First-principles data

ErGe2Ru2 in I4/mmm; r2SCAN; unscreened Drude plasma energy 4.35 eV; lowest bare plasma energy over all polarisations 3.82 eV; energy of the lowest-lying plasmon 15.69 eV; solar absorptance α_s (opaque) 50 %; daylight transmittance of a 10 nm film 30 %; hyperbolic bandwidth 0.00 eV
Ca2Ni4GaAs3 in P-4m2; r2SCAN; main component V_zz of the EFG tensor at Ca -1.00 ×10²¹ V/m²; quadrupole asymmetry parameter for calcium 0.67; magnitude of e²qQ/h at the Ca site 0.987 MHz; highest Ca NQR frequency 0.201 MHz; main component V_zz of the EFG tensor at Ga -7.81 ×10²¹ V/m²; quadrupole asymmetry parameter for gallium 0.00
LiVO2 in C2/m; r²SCAN+U; electron mass in a direction 3° away from the perpendicular to the b–c plane 2.1 m0; electron m* (∥ b) 3.6 m0; electron effective mass m_e* at 3° from c 5.0 m0
Ca4Sb3 in Pbam; r²SCAN+rVV10; theoretical minimum direct band gap with spin-orbit coupling 0.41 eV
GeSb4Te4 in P-3m1; r²SCAN+rVV10; avg. Bader vol. (Ge) 20.3 Å³; avg. Bader vol. (Sb) 29.3 Å³; avg. Bader vol. (Te) 35.0 Å³
O6TeY2 in P42/mnm; r2SCAN; shear modulus G 74 GPa; modulus of elasticity in tension 194 GPa
tetragonal CdZnTe2(112) [zincblende (110)]/tetragonal CdSnAs2(110) junction, fit 2; HSE06 (remark: not checked against measurements); valence-band offset (CdZnTe2 minus CdSnAs2) -0.15 eV; conduction-band offset (CdZnTe2 minus CdSnAs2) 1.19 eV
Ag3Ga2La in C2/m; r2SCAN; 4s-projected electron count per Ga site in the occupied bands 1.3; DOS-weighted average of E − E_F over occupied Ga 4s states -6.51 eV; 4p-projected electron count per Ga site in the occupied bands 2.5; DOS-weighted average of E − E_F over occupied Ga 4p states -2.41 eV
ordered ZrFeRhGa0.5Al0.5 in P-4m2; r²SCAN with spin–orbit coupling; m_orb(Fe) for M ∥ c 0.050 μ_B; m_orb(Rh) for M ∥ c 0.013 μ_B
Al4RhSc5 in P4/mmm; r2SCAN; electronic density of states at the Fermi level N(E_F) 0.43 per eV per atom
LaOS in Cmce; G₀W₀@r²SCAN (with r²SCAN's spin-orbit coupling added); theoretical E_g^dir (G0W0+SOC) 3.63 eV; theoretical ΔE_g (direct minus fundamental, SOC-corrected G0W0) 0.57 eV
La3N6Nb2 in I4/mmm; r2SCAN; main component V_zz of the EFG tensor at Nb 14.9 ×10²¹ V/m²; quadrupole asymmetry parameter for niobium 0.00; magnitude of e²qQ/h at the Nb site 115 MHz; highest Nb NQR frequency 19.2 MHz
BeGe2MgP4 in I-4, ε_biax = -1.2% in the (001) plane; HSE06; theoretical smallest valence-to-conduction band gap at the same k-point 2.033 eV; total energy per atom referenced to zero strain 2.359 meV/atom; half-trace of the in-plane stress tensor (compression negative) -1.612 GPa
Au2BaZn2 in P4/nmm; r2SCAN (remark: metallic, and in good metals electrons carry most of the heat); K/μ 4.16; longitudinal sound velocity 2.98 km/s; transverse wave speed c_T 1.27 km/s; v_m 1.44 km/s; Debye temperature T_D 151 K; κ_ph,min 0.38 W/(m·K)
ε-Au3In, ε_biax = -1.5% in the (001) plane; PBEsol; volume per atom 17.7 Å³ per atom [experiment: unstrained Au3In (Pmmn): volume = 17.98 Å³/atom (diffraction)]
I41/a SrWO4(001) on P-3m1 Rb2PtC2(10-10); r²SCAN+rVV10 with HSE06 band edges; valence-band offset (SrWO4 minus Rb2PtC2) -5.74 eV; conduction-band offset (SrWO4 minus Rb2PtC2) -1.27 eV
CuF5Li in C2/c; r²SCAN shifted to the HSE06 gap; theoretical absorption onset energy minus bandgap 0.05 eV; photon energy at which the direct absorption coefficient reaches 10 μm⁻¹ 2.33 eV; 589 nm absorption coefficient due to k-conserving transitions 0.00 per μm; η_max of an ideal 0.5 μm thick solar cell (direct transitions only) 15.6 %
Ba2GaNSb in P21/m; r²SCAN+rVV10; 450 nm reflectance 35 %; 550 nm reflectance 31 %; 633 nm reflectance 30 %; 650 nm reflectance 30 %
Al4O7V in Cmcm, for T = 300 K; r²SCAN+U; phonon frequency at which cumulative κ_lat reaches 50% of the total 86 cm⁻¹; phonon frequency at which cumulative κ_lat reaches 90% of the total 280 cm⁻¹
film of trigonal AgScSe2(10-12) on hexagonal LiO(10-10); r²SCAN+rVV10; minimum atom–atom distance between film and substrate 2.08 Å
AuCs2F in Pnma; r²SCAN+rVV10; avg. Bader vol. (Cs) 36.2 Å³; avg. Bader vol. (Au) 48.1 Å³; avg. Bader vol. (F) 16.3 Å³
RaCuCmSe3 in Cmcm; r²SCAN+rVV10; E_hull 0.0 meV/atom; E_coh 4.76 eV per atom; crystal density 7.91 g/cm³; net magnetisation 0.00 μB per formula unit; formation energy per atom including spin-orbit coupling -1.737 eV per atom
GaLi4O6Pt in C2; r2SCAN; shear modulus G 66.0 GPa; modulus of elasticity in tension 166 GPa; Poisson's ratio σ 0.26; crystal density 6.04 g/cm³; bulk modulus of elasticity 112 GPa; universal elastic anisotropy index 0.59
GaPaV2O8 in Cmmm; r2SCAN; V-site μ_spin magnitude (incl. SOC) 0.75 μ_B